First-principles data

When ZrIrIn5 (P4/mmm) is calculated with r²SCAN (remark: metallic, and in good metals electrons carry most of the heat), the electronic thermal conductivity from the Wiedemann–Franz law at 300 K is 26 W m⁻¹ K⁻¹, the Pugh's ductility index (B/G) is 2.67, the compressional wave velocity is 3.96 km s⁻¹, the transverse sound velocity is 1.98 km s⁻¹, the mean acoustic wave velocity is 2.22 km s⁻¹, the Debye temperature is 237 K and the lower limit of lattice thermal conductivity is 0.56 W m⁻¹ K⁻¹.

When NaCl-type thorium(IV) carbide is calculated with r²SCAN (remark: metallic, and in good metals electrons carry most of the heat), the electronic thermal conductivity from the Wiedemann–Franz law at 300 K is 14 W m⁻¹ K⁻¹, the Pugh's ductility index (B/G) is 1.78, the compressional wave velocity is 4.82 km s⁻¹, the transverse sound velocity is 2.73 km s⁻¹, the mean acoustic wave velocity is 3.03 km s⁻¹, the Debye temperature is 337 K and the lower limit of lattice thermal conductivity is 0.79 W m⁻¹ K⁻¹. When ThC (Fm-3m) is measured, the Debye temperature is 262 K (calorimetric, heat capacity).

We ran r²SCAN on Sc2NS (P63/mmc) (remark: metallic, and in good metals electrons carry most of the heat) and found that its electronic thermal conductivity from the Wiedemann–Franz law at 300 K is 27 W m⁻¹ K⁻¹, its Pugh's ductility index (B/G) is 1.37, its compressional wave velocity is 8.65 km s⁻¹, its transverse sound velocity is 5.26 km s⁻¹, its mean acoustic wave velocity is 5.81 km s⁻¹, its Debye temperature is 712 K and its lower limit of lattice thermal conductivity is 1.8 W m⁻¹ K⁻¹.

We ran r²SCAN on Ta2FeB2 (P4/mbm) (remark: metallic, and in good metals electrons carry most of the heat) and found that its PBEsol Wiedemann-Franz electronic thermal conductivity κ_el at 300 K is 22 W m⁻¹ K⁻¹, its Pugh's ductility index (B/G) is 1.49, its compressional wave velocity is 6.31 km s⁻¹, its transverse sound velocity is 3.75 km s⁻¹, its mean acoustic wave velocity is 4.15 km s⁻¹, its Debye temperature is 552 K and its lower limit of lattice thermal conductivity is 1.5 W m⁻¹ K⁻¹.

When Nb2CTeSe (P3m1) is calculated with r²SCAN+rVV10 (remark: metallic, and in good metals electrons carry most of the heat), the charge-carrier thermal conductivity LσT at 300 K calculated with r²SCAN is 7.0 W m⁻¹ K⁻¹, the Pugh's ductility index (B/G) is 1.41, the compressional wave velocity is 4.26 km s⁻¹, the transverse sound velocity is 2.57 km s⁻¹, the mean acoustic wave velocity is 2.84 km s⁻¹, the Debye temperature is 320 K and the lower limit of lattice thermal conductivity is 0.75 W m⁻¹ K⁻¹.

When Y4SbS3 (Cmmm) is calculated with r²SCAN (remark: metallic, and in good metals electrons carry most of the heat), the electronic thermal conductivity from the Wiedemann–Franz law at 300 K is 15 W m⁻¹ K⁻¹, the Pugh's ductility index (B/G) is 1.70, the compressional wave velocity is 5.51 km s⁻¹, the transverse sound velocity is 3.16 km s⁻¹, the mean acoustic wave velocity is 3.51 km s⁻¹, the Debye temperature is 366 K and the lower limit of lattice thermal conductivity is 0.81 W m⁻¹ K⁻¹.

We ran r²SCAN on Pd2CuIn (I4/mmm) (remark: metallic, and in good metals electrons carry most of the heat) and found that its electronic thermal conductivity from the Wiedemann–Franz law at 300 K is 200 W m⁻¹ K⁻¹, its Pugh's ductility index (B/G) is 2.99, its compressional wave velocity is 4.57 km s⁻¹, its transverse sound velocity is 2.20 km s⁻¹, its mean acoustic wave velocity is 2.47 km s⁻¹, its Debye temperature is 297 K and its lower limit of lattice thermal conductivity is 0.81 W m⁻¹ K⁻¹.

When Ir3ZnGa2 (P4/mmm) is calculated with r²SCAN (remark: metallic, and in good metals electrons carry most of the heat), the PBEsol Wiedemann-Franz electronic thermal conductivity κ_el at 300 K is 180 W m⁻¹ K⁻¹, the Pugh's ductility index (B/G) is 2.35, the compressional wave velocity is 4.92 km s⁻¹, the transverse sound velocity is 2.57 km s⁻¹, the mean acoustic wave velocity is 2.87 km s⁻¹, the Debye temperature is 357 K and the lower limit of lattice thermal conductivity is 0.98 W m⁻¹ K⁻¹.

When SrLa2Se3 (P-3m1) is calculated with r²SCAN+rVV10 (remark: metallic, and in good metals electrons carry most of the heat), the charge-carrier thermal conductivity LσT at 300 K calculated with r²SCAN is 13 W m⁻¹ K⁻¹, the Pugh's ductility index (B/G) is 1.83, the compressional wave velocity is 4.35 km s⁻¹, the transverse sound velocity is 2.45 km s⁻¹, the mean acoustic wave velocity is 2.72 km s⁻¹, the Debye temperature is 265 K and the lower limit of lattice thermal conductivity is 0.55 W m⁻¹ K⁻¹.

We ran r²SCAN on IrAl3 (P63/mmc) (remark: metallic, and in good metals electrons carry most of the heat) and found that its electronic thermal conductivity from the Wiedemann–Franz law at 300 K is 28 W m⁻¹ K⁻¹, its Pugh's ductility index (B/G) is 2.62, its compressional wave velocity is 5.80 km s⁻¹, its transverse sound velocity is 2.92 km s⁻¹, its mean acoustic wave velocity is 3.27 km s⁻¹, its Debye temperature is 393 K and its lower limit of lattice thermal conductivity is 1.1 W m⁻¹ K⁻¹.

When PtGaSi (P4/nmm) is calculated with r²SCAN (remark: metallic, and in good metals electrons carry most of the heat), the electronic thermal conductivity from the Wiedemann–Franz law at 300 K is 40 W m⁻¹ K⁻¹, the Pugh's ductility index (B/G) is 6.77, the compressional wave velocity is 4.18 km s⁻¹, the transverse sound velocity is 1.47 km s⁻¹, the mean acoustic wave velocity is 1.67 km s⁻¹, the Debye temperature is 195 K and the lower limit of lattice thermal conductivity is 0.61 W m⁻¹ K⁻¹.

When ScCoNiB2 (I-4m2) is calculated with r²SCAN (remark: metallic, and in good metals electrons carry most of the heat), the electronic thermal conductivity from the Wiedemann–Franz law at 300 K is 75 W m⁻¹ K⁻¹, the Pugh's ductility index (B/G) is 1.42, the compressional wave velocity is 8.32 km s⁻¹, the transverse sound velocity is 5.02 km s⁻¹, the mean acoustic wave velocity is 5.55 km s⁻¹, the Debye temperature is 766 K and the lower limit of lattice thermal conductivity is 2.2 W m⁻¹ K⁻¹.

When Nb3N2 (R-3c) is calculated with HSE06 (remark: without scattering by electrons; metallic, and in good metals electrons carry most of the heat; the lattice part leaves out scattering by electrons, so may be too high), the charge-carrier thermal conductivity LσT at 300 K calculated with r²SCAN is 16.00 W m⁻¹ K⁻¹, the a-axis lattice thermal conductivity at 300 K (BTE, HSE06) is 66.86 W m⁻¹ K⁻¹, the κ_ph,b (300 K, HSE06 BTE) is 66.86 W m⁻¹ K⁻¹, the HSE06 lattice thermal conductivity κ_lat in the c direction at 300 K from the phonon Boltzmann equation is 65.01 W m⁻¹ K⁻¹, the HSE06-BTE average κ_lat at 300 K with no isotope scattering is 66.31 W m⁻¹ K⁻¹ and the HSE06 BTE lattice thermal conductivity κ_L in the best-conducting direction at 300 K is 66.86 W m⁻¹ K⁻¹.

When Mg3TiIr4 (P4/mmm) is calculated with r²SCAN (remark: metallic, and in good metals electrons carry most of the heat), the electronic thermal conductivity from the Wiedemann–Franz law at 300 K is 150 W m⁻¹ K⁻¹, the Pugh's ductility index (B/G) is 1.92, the compressional wave velocity is 4.94 km s⁻¹, the transverse sound velocity is 2.74 km s⁻¹, the mean acoustic wave velocity is 3.05 km s⁻¹, the Debye temperature is 371 K and the lower limit of lattice thermal conductivity is 0.97 W m⁻¹ K⁻¹.

When Cu2P (Fm-3m) is calculated with r²SCAN (remark: metallic, and in good metals electrons carry most of the heat), the electronic thermal conductivity from the Wiedemann–Franz law at 300 K is 99 W m⁻¹ K⁻¹, the Pugh's ductility index (B/G) is 2.62, the compressional wave velocity is 5.54 km s⁻¹, the transverse sound velocity is 2.79 km s⁻¹, the mean acoustic wave velocity is 3.12 km s⁻¹, the Debye temperature is 391 K and the lower limit of lattice thermal conductivity is 1.1 W m⁻¹ K⁻¹.

We ran r²SCAN on MnFeCo2 (P4/mmm) (remark: metallic, and in good metals electrons carry most of the heat) and found that its PBEsol Wiedemann-Franz electronic thermal conductivity κ_el at 300 K is 99 W m⁻¹ K⁻¹, its Pugh's ductility index (B/G) is 1.60, its compressional wave velocity is 6.51 km s⁻¹, its transverse sound velocity is 3.80 km s⁻¹, its mean acoustic wave velocity is 4.21 km s⁻¹, its Debye temperature is 555 K and its lower limit of lattice thermal conductivity is 1.5 W m⁻¹ K⁻¹.

We ran r²SCAN on ordered W0.25Mo0.75 (Fm-3m) (remark: metallic, and in good metals electrons carry most of the heat) and found that its electronic thermal conductivity from the Wiedemann–Franz law at 300 K is 110 W m⁻¹ K⁻¹, its Pugh's ductility index (B/G) is 2.08, its compressional wave velocity is 6.13 km s⁻¹, its transverse sound velocity is 3.32 km s⁻¹, its mean acoustic wave velocity is 3.70 km s⁻¹, its Debye temperature is 440 K and its lower limit of lattice thermal conductivity is 1.1 W m⁻¹ K⁻¹.

We ran r²SCAN on La2NiRhB2N2 (P-4m2) (remark: metallic, and in good metals electrons carry most of the heat) and found that its electronic thermal conductivity from the Wiedemann–Franz law at 300 K is 31 W m⁻¹ K⁻¹, its Pugh's ductility index (B/G) is 2.24, its compressional wave velocity is 5.97 km s⁻¹, its transverse sound velocity is 3.16 km s⁻¹, its mean acoustic wave velocity is 3.53 km s⁻¹, its Debye temperature is 442 K and its lower limit of lattice thermal conductivity is 1.2 W m⁻¹ K⁻¹.

When CaGa2Al2 (I4/mmm) is calculated with r²SCAN (remark: metallic, and in good metals electrons carry most of the heat), the electronic thermal conductivity from the Wiedemann–Franz law at 300 K is 30 W m⁻¹ K⁻¹, the Pugh's ductility index (B/G) is 1.87, the compressional wave velocity is 5.37 km s⁻¹, the transverse sound velocity is 3.00 km s⁻¹, the mean acoustic wave velocity is 3.34 km s⁻¹, the Debye temperature is 368 K and the lower limit of lattice thermal conductivity is 0.87 W m⁻¹ K⁻¹.

When Y3Pd2Zn (P4/mmm) is calculated with r²SCAN (remark: metallic, and in good metals electrons carry most of the heat), the electronic thermal conductivity from the Wiedemann–Franz law at 300 K is 31 W m⁻¹ K⁻¹, the Pugh's ductility index (B/G) is 2.54, the compressional wave velocity is 4.31 km s⁻¹, the transverse sound velocity is 2.19 km s⁻¹, the mean acoustic wave velocity is 2.45 km s⁻¹, the Debye temperature is 262 K and the lower limit of lattice thermal conductivity is 0.62 W m⁻¹ K⁻¹.

We ran r²SCAN on Ti2WRh (P4/mmm) (remark: metallic, and in good metals electrons carry most of the heat) and found that its electronic thermal conductivity from the Wiedemann–Franz law at 300 K is 49 W m⁻¹ K⁻¹, its Pugh's ductility index (B/G) is 2.60, its compressional wave velocity is 5.48 km s⁻¹, its transverse sound velocity is 2.77 km s⁻¹, its mean acoustic wave velocity is 3.10 km s⁻¹, its Debye temperature is 372 K and its lower limit of lattice thermal conductivity is 1.0 W m⁻¹ K⁻¹.

We ran r²SCAN on Ca2AgSi3 (Fmmm) (remark: metallic, and in good metals electrons carry most of the heat) and found that its electronic thermal conductivity from the Wiedemann–Franz law at 300 K is 16 W m⁻¹ K⁻¹, its Pugh's ductility index (B/G) is 1.39, its compressional wave velocity is 6.17 km s⁻¹, its transverse sound velocity is 3.74 km s⁻¹, its mean acoustic wave velocity is 4.13 km s⁻¹, its Debye temperature is 443 K and its lower limit of lattice thermal conductivity is 0.98 W m⁻¹ K⁻¹.

When SrPtZn (P-6m2) is calculated with r²SCAN (remark: metallic, and in good metals electrons carry most of the heat), the electronic thermal conductivity from the Wiedemann–Franz law at 300 K is 65 W m⁻¹ K⁻¹, the Pugh's ductility index (B/G) is 2.68, the compressional wave velocity is 3.46 km s⁻¹, the transverse sound velocity is 1.73 km s⁻¹, the mean acoustic wave velocity is 1.94 km s⁻¹, the Debye temperature is 201 K and the lower limit of lattice thermal conductivity is 0.47 W m⁻¹ K⁻¹.

When ZrPdAgAl (F-43m) is calculated with r²SCAN (remark: metallic, and in good metals electrons carry most of the heat), the electronic thermal conductivity from the Wiedemann–Franz law at 300 K is 15 W m⁻¹ K⁻¹, the Pugh's ductility index (B/G) is 5.00, the compressional wave velocity is 4.76 km s⁻¹, the transverse sound velocity is 1.89 km s⁻¹, the mean acoustic wave velocity is 2.14 km s⁻¹, the Debye temperature is 247 K and the lower limit of lattice thermal conductivity is 0.71 W m⁻¹ K⁻¹.